At the r2SCAN level, TiNi₂B₄ (space group Immm) (remark: metallic, and in good metals electrons carry most of the heat) shows a bulk-to-shear modulus ratio of 1.55, a longitudinal speed of sound of 9.02 km/s, a vt of 5.31 km/s, an average sound velocity of 5.88 km/s, a TD of 869 K and a lower limit of lattice thermal conductivity of 2.7 W/m-K.

At the SG4 level, Pt₂SeS (space group Fmmm) shows a cell volume per atom of 19.7 A^3/atom.

At the r2SCAN level, Fe₅₀Cr₃₅B₁₅ metallic glass (remark: a learned potential made the glass) shows a density of 7.00 g/cc.

According to HSEsol, Ti₄CrMoCo₂ (space group P4/mmm) (1/1 superlattice) has a DOS near EF (about ±0.4 eV) of 0.534 states/eV per atom, a spin polarisation near the Fermi level of -13.44 % and a maximum site-projected spin moment of 2.874 μB.

At the PBEsol level, NbCuNi (space group Imma) (1/1 superlattice) shows a formation enthalpy of -0.05 eV atom⁻¹.

According to r2SCAN+rVV10, Fm-3m Pt(111) on P-421m AgYTe2(001), fit 2 (remark: this method failed a lab check: work of separation) has a work of separation W_sep of 1.86 J m-2.

At the r2SCAN level, CaAu₃Ga (space group Pa3̄) (remark: metallic, and in good metals electrons carry most of the heat) shows a bulk-to-shear modulus ratio of 2.30, a longitudinal speed of sound of 3.02 km/s, a vt of 1.59 km/s, an average sound velocity of 1.77 km/s, a TD of 196 K and a lower limit of lattice thermal conductivity of 0.48 W/m-K.

According to r2SCAN, NpBeP (space group P6₃/mmc) has a spectral reflectance R(λ) at 450 nm of 37 %, a spectral reflectance R(λ) at 550 nm of 48 %, a spectral reflectance R(λ) at 633 nm of 52 % and a spectral reflectance R(λ) at 650 nm of 52 %.

At the r2SCAN with HSE06 band edges level, a Ni atom occupying a Mg lattice site (NiMg) in MgAl₂SiN₄ (space group I4̄2m) shows a 0–0 transition energy for electron capture starting from charge state +1 of 2.95 eV, a relaxation energy for electron capture in charge state +1 of 0.63 eV, a mean energy of the phonons coupled to electron capture by a center of charge +1 of 77 meV, a lower bound on the HR factor for electron capture at charge +1 of 8.3, a classical electron capture barrier ΔEb (initial charge +1) of 2.12 eV and an emission peak energy for radiative electron capture in charge state +1 of 2.31 eV.

According to PET-MAD-S 1.6 (machine-learned potential), C15 TaV2 (space group Fd-3m) (-0.8% biaxial strain in the (111) plane) has a lowest optical phonon frequency at Γ (imaginary shown as negative) of 147.8 cm-1.

At the r2SCAN level, HfVMo (space group Imma) shows a density of 10.62 g/cc, an energy relative to competing phases of -15 meV/atom, a cohesive energy (E_coh) of 5.70 eV atom⁻¹ and an electronic density of states at the Fermi level N(EF) of 1.11 per eV per atom.

At the r2SCAN+U level, CeAc₃O₆ (space group R3̄) shows a 5d orbital population per Ce atom (occupied states) of 1.1, a band center ε_5d − E_VBM of occupied Ce states of -4.71 eV, a 4f orbital population per Ce atom (occupied states) of 1.2, a band center ε_4f − E_VBM of occupied Ce states of -0.54 eV, a 6d orbital population per Ac atom (occupied states) of 1.1 and a band center ε_6d − E_VBM of occupied Ac states of -4.58 eV.

According to r2SCAN+rVV10 shifted to the HSE06 gap, C₂H₁₂Cl₄N₆Zn (space group P1̄) has a photon energy at which the direct absorption coefficient reaches 1 μm⁻¹ of 6.44 eV, a calculated optical absorption onset relative to Eg of 0.09 eV, a photon energy at which the direct absorption coefficient reaches 10 μm⁻¹ of 6.96 eV, a 589 nm absorption coefficient due to k-conserving transitions of 0.00 per μm and an ideal PCE at 0.5 μm absorber thickness (direct transitions only) of 0.0 %.

According to r2SCAN, YCuAg (space group C2/m) has a real part of the dielectric function at 633 nm of -7.1 and an Im(ε) at 633 nm of 13.

At the r2SCAN level, Ni5Pt4Cu4 (space group I4/m) shows a worst-axis resistivity scaling figure of merit ρ0 × λ of 13.3 ×10⁻¹⁶ Ω m² and a current spin polarization of 60 %.

According to HSE06, NaVO2(SeO4)·H2O (space group P21/c) has a calculated smallest valence-to-conduction band separation at the same k-point of 4.67 eV, a density of 2.98 g/cc and an energy relative to competing phases of 41 meV/atom.

At the r2SCAN shifted to the HSE06 gap level, TlAs₂O₆ (space group P3̄1m) shows a calculated optical absorption onset relative to Eg of 0.42 eV, a photon energy at which the direct absorption coefficient reaches 10 μm⁻¹ of 3.53 eV, a 589 nm absorption coefficient due to k-conserving transitions of 0.00 per μm and an ideal PCE at 0.5 μm absorber thickness (direct transitions only) of 8.6 %.

At the r2SCAN+U shifted to the HSE06 gap level, Hg₃MoSe₂F₆ (space group P1̄) shows a calculated optical absorption onset relative to Eg of 0.99 eV, a photon energy at which the direct absorption coefficient reaches 10 μm⁻¹ of 3.80 eV, a 589 nm absorption coefficient due to k-conserving transitions of 0.15 per μm and an ideal PCE at 0.5 μm absorber thickness (direct transitions only) of 8.0 %.

According to r2SCAN shifted to the HSE06 gap, Mg₃GaAs₃ (space group Pnma) has a n∞ of 3.52, an electronic contribution to the dielectric constant of 12.4, an optical constant n at 589 nm of 4.52, a zero-frequency electronic birefringence Δn(0) of 0.164, a refractive-index anisotropy at 589 nm of 0.701 and a photon energy at which the direct absorption coefficient reaches 1 μm⁻¹ of 1.55 eV.

At the r2SCAN level, Ti2WPt (space group P4/mmm) shows a 3d orbital population per Ti atom (occupied states) of 2.8, a DOS-weighted average of E − EF over occupied Ti 3d states of -2.10 eV, a 5d orbital population per W atom (occupied states) of 5.2, a DOS-weighted average of E − EF over occupied W 5d states of -1.95 eV, a 5d orbital population per Pt atom (occupied states) of 8.9 and a DOS-weighted average of E − EF over occupied Pt 5d states of -4.14 eV.

According to r2SCAN+rVV10, Cd5GeBr12 (space group C2/m) has a mean Bader charge on cadmium atoms of 1.08 e, a mean Bader charge on germanium atoms of 1.00 e and a mean Bader charge on bromine atoms of -0.53 e.

According to r2SCAN, akimotoite (magnesium metasilicate) (space group R3̄) has a r2SCAN high-frequency relative permittivity of 3.00. Experimentally, MgSiO3 (Pbca) has an electronic permittivity of 2.69 (along b, 60 K, polarised infrared reflectance).

According to r2SCAN+rVV10, CsBiP2S6 (space group P21) has a hole effective mass at 17° from the c* axis of 2.3 m_0, a hole effective mass along b of 5.5 m_0 and an effective hole mass along a direction 17° from the a axis of 6.2 m_0.

According to HSE06, HfCuSn (space group P6₃mc) has a cell volume per atom of 18.5 A^3/atom.

According to r2SCAN+rVV10, InSbTe₃ (space group Pnma) has an effective hole mass for density of states calculations of 1.1 m_0, a 300 K effective density of valence-band states NV of 2.7e+19 cm⁻³ and a VB1–VB2 splitting of 0.06 eV.

According to HSE06, holes in LiDyO₂ (space group Pnma) has a (S²σ/τ)_max at room temperature of 29 ×10¹⁰ W/(m K² s), a (S²σ/τ)_max at T = 600 K of 41 ×10¹⁰ W/(m K² s) and a (S²σ/τ)_max at T = 900 K of 44 ×10¹⁰ W/(m K² s).

At the r2SCAN level, BiInWO₆ (space group P3̄1c) shows a bismuth electric field gradient (Vzz) of -2.51 ×10²¹ V/m², a Bi quadrupolar asymmetry parameter ηQ of 0.00, a magnitude of the Bi quadrupole coupling constant of 25.6 MHz, a highest NQR transition frequency for Bi of 4.27 MHz, an indium electric field gradient (Vzz) of 5.10 ×10²¹ V/m² and an In quadrupolar asymmetry parameter ηQ of 0.00.

According to r2SCAN, a neutral B vacancy (VB) in beta-silicon triboride (Wyckoff site 8h, x = 0, y = 0.07, z = 0.28, boron-rich growth) has an unrelaxed formation energy E_f of 5.06 eV and a ΔM_tot of 1 μB.

At the r2SCAN level, NaAl₄W₃Re₄O₂₇ (space group Pc) shows a cell volume per atom of 13.0 A^3/atom.

According to r2SCAN, α-B2O3 (space group P3121) has a density of 2.53 g/cc, an energy relative to competing phases of -1284 meV/atom and a cohesive energy (E_coh) of 6.72 eV atom⁻¹. When it is measured, the density is 2.56 g/cm³ (B2O3-I (hexagonal)) and the cohesive energy is 6.4718 eV per atom (hexagonal, 0 K).

According to r2SCAN, VAl₂W₃ (space group P4/mmm) has a density of 12.18 g/cc, a ⟨dNN⟩ of 2.696 angstrom, a unit cell dimension a of 3.271 angstrom, a c lattice constant of 8.365 angstrom and an average Al-site bond length (14 nearest neighbors) of 2.879 angstrom.

According to r2SCAN+rVV10, P63/mmc Zr(0001) on I4/mcm KN3(101), fit 2 (remark: this method failed a lab check: work of separation) has a work of separation W_sep of 2.60 J m-2.